Computed values

Within DFT-r2SCAN, BiGaTeO6 (P312) is found to have a B/G ratio of 2.22, a speed of sound (longitudinal) of 5.79 km/s, a shear sound velocity of 3.07 km/s, an average acoustic velocity of 3.43 km/s, a Debye temperature of 436 K and a minimum lattice contribution to the thermal conductivity of 1.2 W/mK.
aluminium phosphide (AlP) (No. 136) (-3% [001] uniaxial strain) was studied in DFT-r2SCAN, where its atomic volume equals 21.2 Å3/atom.
Within G0W0+BSE, RuO4 (C2/c) (at 3 GPa) is found to have an E$_{X}$ (lowest bright state) of 3.966 eV.
SnTiO$_{3}$ (No. 11) (biaxially strained by -2.4% in the (010) plane) was studied in DSH, where its calculated band gap E$_{g}$ equals 3.50 eV. Experiment gives unstrained SnTiO3 (R-3) a band gap of 1.82 eV (powder, diffuse reflectance).
K$_{2}$Tl$_{12}$O$_{7}$ (No. 147) was studied in r2SCAN+rVV10, where its principal component of the electric field gradient at the potassium site equals -1.02 ×10²¹ V/m², its EFG asymmetry parameter η at the K site equals 0.00, its modulus of the potassium nuclear quadrupole coupling e²Qq/h equals 1.49 MHz and its highest-frequency K NQR line equals 0.745 MHz.
Within r2SCAN+rVV10, Na$_{2}$LiPuI$_{6}$ (No. 146) is found to have an electron DOS effective mass of 12 mₑ, a N$_{c}$ at 300 K of 1.1e+21 per cm³, a gap to the next-higher conduction band in the same spin channel of 0.00 eV, a separation between E$_{c}$↑ and E$_{c}$↓ of 1.71 eV, a hole density-of-states effective mass of 17 mₑ and a valence-band effective DOS at 300 K of 1.7e+21 per cm³.
YCuSnS₃ (Ama2) was studied in DFT-r2SCAN, where its strongest infrared line wavenumber equals 208 cm-1, its integrated intensity of the strongest infrared absorption band equals 759 km/mol, its total infrared absorption intensity equals 2902 km/mol and its highest polar longitudinal optical phonon frequency equals 313 cm-1.
La$_{5}$PtGe$_{2}$ (No. 55) was studied in DFT-r2SCAN, where its ε$_{2}$ at 0.5 eV excluding the intraband (Drude) term equals 52, its ε$_{2}$ at 0.75 eV excluding the intraband (Drude) term equals 44, its ε$_{2}$ at 1 eV excluding the intraband (Drude) term equals 32, its ε$_{2}$ at 1.25 eV excluding the intraband (Drude) term equals 27, its ε$_{2}$ at 1.5 eV excluding the intraband (Drude) term equals 26 and its ε$_{2}$ at 2 eV excluding the intraband (Drude) term equals 16.
Within DFT-HSE06, Rb2Sn3O7 (Pnma) is found to have a calculated minimum direct energy gap of 3.51 eV.
ordered AlAs$_{0.25}$Sb$_{0.75}$ (No. 121) was studied in vdW-DF-C09, where its enthalpy of formation equals -0.23 eV atom⁻¹.
Sr$_{2}$RhZrO$_{6}$ (No. 225) was studied in DFT-r2SCAN, where its μ$_{0M}$ equals 0.090 T and its Fermi-level spin polarization equals -100 %.
RhO2 on β-Ga2O3(100) was studied in DFT-r2SCAN, where its interfacial energy σ equals 1.61 J/m².
Within DFT-r2SCAN, LaYNiRh (No. 38) is found to have a principal component of the electric field gradient at the nickel site of 4.53 ×10²¹ V/m², an EFG asymmetry parameter η at the Ni site of 0.64, a modulus of the nickel nuclear quadrupole coupling e²Qq/h of 17.7 MHz, a highest-frequency Ni NQR line of 9.45 MHz, a principal component of the electric field gradient at the rhodium site of -5.16 ×10²¹ V/m² and an EFG asymmetry parameter η at the Rh site of 0.24.
Sr$_{4}$Ti$_{3}$Nb$_{2}$O$_{15}$ (No. 166) was studied in DFT-r2SCAN, where its bulk modulus K equals 194 GPa.
NbRh$_{3}$Ga$_{2}$ (No. 123) was studied in DFT-r2SCAN, where its free-carrier plasma energy without interband screening equals 5.30 eV, its lowest unscreened intraband plasma energy over electric-field directions equals 5.06 eV, its lowest plasmon frequency equals 20.86 eV, its total solar absorptance of an opaque surface equals 42 %, its visible light transmission (VLT) through a 10 nm film equals 20 % and its energy width ΔE of the hyperbolic window equals 0.00 eV.
Within PET-OMAD, harmonic, on a structure that the potential relaxed and DFT didn't, zinc-blende gallium(III) arsenide is found to have an ω$_{TO}$(Γ) of 255 cm-1. Experimentally, it has a zone-centre TO phonon of 8.06 THz (cubic).
La$_{2}$YZrAs$_{4}$ (No. 10) was studied in r2SCAN+rVV10, where its volume-normalised absorption cross-section of a small spherical particle in water over 400–700 nm equals 12 μm²/μm³ and its volume-normalised absorption cross-section of a small spherical particle in water over 700–1350 nm equals 4.9 μm²/μm³.
Within r2SCAN+rVV10, BiMgO$_{2}$F (No. 99) is found to have an enthalpy of formation of -2.43 eV atom⁻¹.
A15 Mo3Ge (Pm-3n) was studied in r2SCAN+DMFT at 600 K with a fixed double counting, paramagnetic, where its E$_{g}$ (DMFT, paramagnetic) equals 0.0 eV, its DMFT quasiparticle mass enhancement m*/m$_{b}$ equals 1.10, its electronic specific heat coefficient γ per formula unit from dynamical mean-field theory equals 5.1 mJ/(mol K²) and its instantaneous on-site magnetic moment m$_{inst}$ (DMFT) equals 1.738 Bohr magnetons. Experiment gives it a band gap of 0 eV (a metal, no gap).
Within DFT-r2SCAN, LiAcNbN$_{3}$ (No. 15) is found to have an E$_{hull}$ of 9 meV atom⁻¹, an energy of cohesion of 5.59 eV atom⁻¹, a calculated density of 7.31 g/cc and a DFT+SOC formation energy of -1.270 eV atom⁻¹.
Within DFT-HSE06, MgTaNbO$_{6}$ (No. 18) is found to have a calculated band gap E$_{g}$ of 5.34 eV.
KLaGa2I6 (R3) was studied in r2SCAN+rVV10, where its mean atoms-in-molecules (AIM) basin volume for K equals 23.1 Å3, its mean atoms-in-molecules (AIM) basin volume for La equals 23.4 Å3, its mean atoms-in-molecules (AIM) basin volume for Ga equals 24.4 Å3 and its mean atoms-in-molecules (AIM) basin volume for I equals 54.1 Å3.
Within B3LYP, sodium niobium oxide (NaNbO$_{3}$) (No. 167) is found to have a calculated band gap E$_{g}$ of 3.71 eV. Experimentally, NaNbO3 (Pbcm) has a band gap of 3.48 eV.
Within DFT-r2SCAN, Mg4RhZn3 (P4/mmm) is found to have a DOS at the Fermi level of 0.29 per eV per atom.
Within DFT-HSE06, K$_{2}$LiCrSe$_{4}$ (No. 70) is found to have a calculated minimum direct energy gap of 0.38 eV.
Cd$_{2}$HgS$_{2}$Te (No. 44) (biaxially strained by +3% in the (010) plane) was studied in PET-OMat-S (machine-learned potential), where its softest optical mode frequency at q = 0 (negative if unstable) equals 27.59 cm-1.
Within DFT-r2SCAN, Mg3In2Sn6 (P-1) is found to have a principal component of the electric field gradient at the indium site of -4.19 ×10²¹ V/m², an EFG asymmetry parameter η at the In site of 0.79, a modulus of the indium nuclear quadrupole coupling e²Qq/h of 78.2 MHz and a highest-frequency In NQR line of 12.3 MHz.
Within r2SCAN+rVV10 with HSE06 band edges, O at the Sb position in ordered Ga$_{0.875}$Al$_{0.125}$Sb (No. 216) (16e site at (0.37, 0.37, 0.37), most favorable growth conditions for the defect) (remark: further charges may be stable) is found to have a formation energy (E$_{F}$ = E$_{g}$/2) of 3.94 eV.
The (10-10) face of Y$_{2}$Co$_{3}$Ge (No. 194) (9.0 Å thick) was studied in DFT-HSE06, where its calculated band gap E$_{g}$ equals 0.00 eV.
Within DFT-r2SCAN, CaLa3Si8 (P-4m2) is found to have a principal component of the electric field gradient at the calcium site of -0.61 ×10²¹ V/m², an EFG asymmetry parameter η at the Ca site of 0.00, a modulus of the calcium nuclear quadrupole coupling e²Qq/h of 0.600 MHz and a highest-frequency Ca NQR line of 0.129 MHz.
Within DFT-r2SCAN, magnesium hafnate (MgHfO$_{3}$) (No. 161) (T/K = 300) is found to have a κ$_{L}$ of 12 W/mK, a lattice thermal conductivity κ$_{l}$ in the absence of isotopic disorder of 12 W/mK, a lattice thermal conductivity at a crystallite size of 100 nm of 6.6 W/mK, a phononic thermal diffusivity of 4.3 mm²/s, a constant-volume heat capacity of 2.78 MJ/(m³ K) and a heat-capacity-weighted anharmonic phonon linewidth as a percentage of frequency of 1.3.
Within DFT-r2SCAN, orthorhombic Gd$_{2}$TiO$_{5}$ is found to have a C11 of 197 GPa, a C12 of 90.9 GPa, a C13 of 102 GPa, a C22 of 245 GPa, a C23 of 118 GPa and a C33 of 225 GPa.